rock-salt ThN: theory against experiment

### Bulk modulus
| source | value | notes |
|---|---|---|
| rVV10 | 172.7 GPa | calculated |
| r²SCAN | 186.4 GPa | calculated |
| CHGNet 0.3.0 (machine-learned potential) | 205.1 GPa | calculated |
| DFT-LDA | 201 GPa | calculated |
| GGA-PBEsol | 193 GPa | calculated |
| MACE-MPA-0 (machine-learned potential) | 170.1 GPa | calculated |
| expt. | 175 GPa | NaCl-type, synchrotron XRD |

### Density
| source | value | notes |
|---|---|---|
| DFT-LDA | 12.33 g/cm³ | calculated |
| GGA-PBE | 11.8 g/cm³ | calculated |
| r2SCAN+rVV10 | 11.93 g/cm³ | calculated |
| r2SCANh | 11.89 g/cm³ | calculated |
| r²SCAN | 11.83 g/cm³ | calculated |
| GGA-PBEsol | 12.15 g/cm³ | calculated |
| expt. | 11.9 g/cm³ | - |
| expt. | 11.909 g/cm³ | NaCl-type, 298 K, X-ray density |
| expt. | 11.91 g/cm³ | B1 |

### Superconducting temperature
| source | value | notes |
|---|---|---|
| anisotropic Eliashberg theory in PBEsol | 1.3 K | calculated |
| Eliashberg theory (on r2SCAN's linear response, with PBEsol's spin-orbit correction), by isotropic Eliashberg theory | 8.3 K | calculated |
| isotropic Eliashberg theory in PBEsol | 1.1 K | calculated |
| expt. | 3.2 K | - |

### Volume
| source | value | notes |
|---|---|---|
| PET-OMat-S (machine-learned potential) | 17.3 Å³/atom | calculated |
| PBE0 | 17.03 Å³/atom | calculated |
| HSE | 17.01 Å³/atom | calculated |
| r2SCAN0 | 17.08 Å³/atom | calculated |
| PET-MAD (a learned potential that was trained on r2SCAN), at its own relaxed structure and not DFT's | 16.82 Å³/atom | calculated |
| r²SCAN | 17.27 Å³/atom | calculated |
| GGA-PBEsol | 16.82 Å³/atom | calculated |
| MACE-MPA-0 (a learned potential that was trained on PBE), at its own relaxed structure and not DFT's | 17.44 Å³/atom | calculated |
| revPBE | 17.48 Å³/atom | calculated |
| DFT-LDA | 16.57 Å³/atom | calculated |
| GGA-PBE | 17.31 Å³/atom | calculated |
| BLYP | 18.01 Å³/atom | calculated |
| rVV10 | 17.83 Å³/atom | calculated |
| optB86b-vdW | 17.13 Å³/atom | calculated |
| expt. | 17.01 Å³/atom | diffraction |
| expt. | 17.07 Å³/atom | diffraction |

### Lattice constant a
| source | value | notes |
|---|---|---|
| PBE0 | 5.145 Å | calculated |
| r²SCAN | 5.169 Å | calculated |
| DFT-LDA | 5.098 Å | calculated |
| RPBE | 5.198 Å | calculated |
| GGA-PBEsol | 5.124 Å | calculated |
| B3LYP | 5.205 Å | calculated |
| r2SCAN+D4 | 5.157 Å | calculated |
| LAK | 5.219 Å | calculated |
| rev-vdW-DF2 | 5.157 Å | calculated |
| GGA-PBE | 5.173 Å | calculated |
| rVV10 | 5.226 Å | calculated |
| HSE | 5.144 Å | calculated |
| vdW-DF3-opt2 | 5.153 Å | calculated |
| HSEsol | 5.116 Å | calculated |
| expt. | 5.15 Å | diffraction |

### Heat capacity at 300 K
| source | value | notes |
|---|---|---|
| r²SCAN | 45.78 J/(K mol ThN) | calculated |
| GGA-PBEsol | 45.26 J/(K mol ThN) | calculated |
| expt. | 45.2 J/(mol K) | heat capacity, 298 K |
| expt. | 45.1 J/(mol K) | heat capacity, 300 K, low-temperature calorimetry |
| expt. | 45.18 J/(mol K) | heat capacity, 298.15 K, National Bureau of Standards selected value |
| expt. | 10.75 cal/(mol K) | heat capacity, 293 K |

### Entropy at 300 K
| source | value | notes |
|---|---|---|
| r²SCAN | 58.86 J/(K mol ThN) | calculated |
| GGA-PBEsol | 57 J/(K mol ThN) | calculated |
| expt. | 56.1 J/(mol K) | standard entropy, 298.15 K |
| expt. | 13.4 cal/(mol K) | standard entropy, 298 K |
| expt. | 13.4 cal/(mol K) | standard entropy, single crystal, 298 K |
| expt. | 13.7 cal/(mol K) | standard entropy, 298 K, adiabatic calorimetry |

### Thermal expansion at 300 K
| source | value | notes |
|---|---|---|
| GGA-PBEsol | 5.633 10⁻⁶/K | calculated |
| r²SCAN | 6.511 10⁻⁶/K | calculated |
| expt. | 7.38 10⁻⁶/K | cubic, 291 to 1050 K |
| expt. | 7.39 10⁻⁶/K | 295 to 1173 K, lattice parameter against temperature |

### Debye temperature
| source | value | notes |
|---|---|---|
| CHGNet 0.3.0 (machine-learned potential) | 283.2 K | calculated |
| GGA-PBEsol | 356.3 K | calculated |
| MACE-MPA-0 (machine-learned potential) | 339.1 K | calculated |
| r²SCAN | 357 K | calculated |
| rVV10 | 349.4 K | calculated |
| expt. | 284 K | calorimetric |